Computed values

rMS-RPBEl run on C49 TiSi2 (space group Cmcm), +1.5% uniaxial strain along [001] finished: cell volume per atom = 14 Å³/atom; vs experimental value: unstrained TiSi2 (Fddd): volume = 14.14 Å³/atom (diffraction)
DFT-r2SCAN run on calcium cobalt neptunium nitride CaCoNp2N4 (space group Cmcm) finished: cell volume per atom = 14 Å³/atom
DFT-HSE06 run on YPd2Zn3 (space group P6/mmm) finished: cell volume per atom = 17 Å³/atom
DFT-r2SCAN run on Ba2CdBi2 intermetallic (space group Cmc21) finished: cell volume per atom = 40 Å³/atom
r2SCAN+rVV10 run on cesium protactinium oxide Cs8PaO6 (space group R-3) finished: cell volume per atom = 35 Å³/atom
r2SCAN0 run on monoclinic Al2Mo3O12 finished: cell volume per atom = 15 Å³/atom
DFT-r2SCAN run on tin mercury sulfide SnHgS2 (space group P3m1) finished: cell volume per atom = 28 Å³/atom
HSE06+D3 run on BePo (space group F-43m) finished: cell volume per atom = 24 Å³/atom
DFT-PBEsol run on tantalum chromium sulfide TaCr3S8 (space group R-3m), spins parallel finished: cell volume per atom = 17 Å³/atom
DFT-HSE06 run on barium titanium nitride BaTiN2 (space group P4/nmm) finished: cell volume per atom = 16 Å³/atom
DFT-r2SCAN run on Ti3Mo intermetallic (space group Immm) finished: cell volume per atom = 17 Å³/atom
HSE06+D3 run on C4H20B4Cl2N2O6 (space group P-1), +0.8% uniaxial strain along [010] finished: cell volume per atom = 9 Å³/atom
DFT (LDA) run on PbMgPF (space group P4/nmm) finished: cell volume per atom = 19 Å³/atom
DFT-r2SCAN run on Zr5O2N (space group C2/c) finished: cell volume per atom = 15 Å³/atom
DFT-r2SCAN run on CrFeRh6 (space group P4/mmm) finished: cell volume per atom = 14 Å³/atom
DFT-r2SCAN run on Ca4AsSeSCl (space group I-4m2) finished: cell volume per atom = 25 Å³/atom
DFT-PBEsol run on hafnium palladium silicide Hf2PdSi2 (space group C2/m) finished: cell volume per atom = 16 Å³/atom
PBEsol+D3 run on BaAgPS4 (space group I-4) (remark: doubtful: it relaxed to a cell whose proportions differ from the given one's by over 8%) finished: cell volume per atom = 27 Å³/atom
DFT-r2SCAN run on yttrium rhenium boride YRe4B4 (space group P42/nmc) finished: cell volume per atom = 12 Å³/atom
r2SCAN+D3(BJ) run on C2H6N10S2 (space group P-1) finished: cell volume per atom = 10 Å³/atom
DFT-r2SCAN run on samarium platinum telluride Sm5Pt2Te2 (space group Cmce) finished: cell volume per atom = 28 Å³/atom
r2SCAN+rVV10 run on barium tungsten carbide BaWC2 (space group P1) finished: cell volume per atom = 20 Å³/atom
PET-OMat-S (machine-learned potential) run on TaRh2Al3 intermetallic (space group P4/mmm) finished: cell volume per atom = 15 Å³/atom
r2SCAN+rVV10 run on sodium indium telluride NaInTe2 (space group I4/mcm) finished: cell volume per atom = 31 Å³/atom; vs experimental value: volume = 31.53 Å³/atom (diffraction)